## monoclinic TaScSe₂S₂ in C2/m, No. 12
vdW-DF3-opt2 results
calculated energy gap: 0.00 eV

## MgZnSe2 in P3m1
PBEsol+D3(BJ) results
calculated energy gap: 1.82 eV

## HoScB4 in P6/mmm
r2SCAN meta-GGA results
remark: 4f levels left out
calculated energy gap: 0.00 eV

## GeSiC2 in P-4m2
GGA-PBEsol results
calculated energy gap: 1.42 eV

## tetragonal NaCsO in P4/nmm, No. 129
G0W0 with spin-orbit coupling results
calculated energy gap: 4.11 eV

## hexagonal GaInO₃ in P6₃/mmc, No. 194
PBEsol+D3 results
calculated energy gap: 1.43 eV
experiment: GaInO3 (β-Ga2O3 type, C2/m): band gap 3.3 eV (approximate)

## cubic LuAgRb₂I₆ in Fm3̄m, No. 225
HSE06 hybrid DFT results
calculated energy gap: 3.21 eV

## hexagonal close-packed zinc, +3.6% uniaxial strain along [11-20]
GGA-PBEsol results
calculated energy gap: 0.00 eV
experiment: unstrained Zn (P63/mmc): band gap 0 eV (a metal, no gap)

## TlAg2InTe4 in I-42m
HSE06 hybrid DFT results
calculated energy gap: 0.17 eV

## trigonal AlCaGeH in P3m1, No. 156
HSE06 hybrid DFT results
calculated energy gap: 1.00 eV

## triclinic AlB₂P₃O₁₂ in P1, No. 1
HSE06 hybrid DFT results
calculated energy gap: 8.20 eV

## half-Heusler PtHfGe, +2.4% uniaxial strain along [001], other dimensions held
r2SCAN meta-GGA results
calculated energy gap: 1.21 eV

## monoclinic Sr₂SeSO₂ in Cc, No. 9
HSE06@PBE results
calculated energy gap: 2.33 eV

## PI3 in P63cm
HSE06 hybrid DFT results
calculated energy gap: 2.62 eV

## tetragonal InLaOI₂ in P4/nmm, No. 129
HSE06 hybrid DFT results
calculated energy gap: 1.64 eV

## triclinic AuTeBr₇ in P1̄, No. 2
r²SCAN+rVV10 results
calculated energy gap: 1.07 eV

## LaH3 in Fm-3m
HSE06 hybrid DFT results
calculated energy gap: 0.24 eV
experiment: optical gap 1.87 eV

## CuAu-ordered Ga2PAs in P-4m2
PBE0 results
calculated energy gap: 2.56 eV
experiment: GaP0.5As0.5 (alloy, F-43m): band gap 2.05 eV

## cubic Au₃Ho₃Sb₄ in I4̄3d, No. 220
GGA-PBE results
remark: 4f levels left out
calculated energy gap: 0.59 eV

## zircon-type YAsO4 in I41/amd
GGA-PBEsol results
calculated energy gap: 3.79 eV

## hexagonal Tl₃ClBr₂ in P6̄m2, No. 187, -1.2% biaxial strain in the (0001) plane
GGA-PBEsol results
calculated energy gap: 2.04 eV

## aluminum nitride
PBEsol0 results
calculated energy gap: 6.22 eV
experiment: band gap 6.2 eV (wurtzite, 298 K)

## hexagonal CuCsTe in P6₃/mmc, No. 194
r2SCAN meta-GGA results
calculated energy gap: 0.91 eV

## monoclinic AuRb₂Br₄ in P2/m, No. 10
HSE06 hybrid DFT results
calculated energy gap: 0.65 eV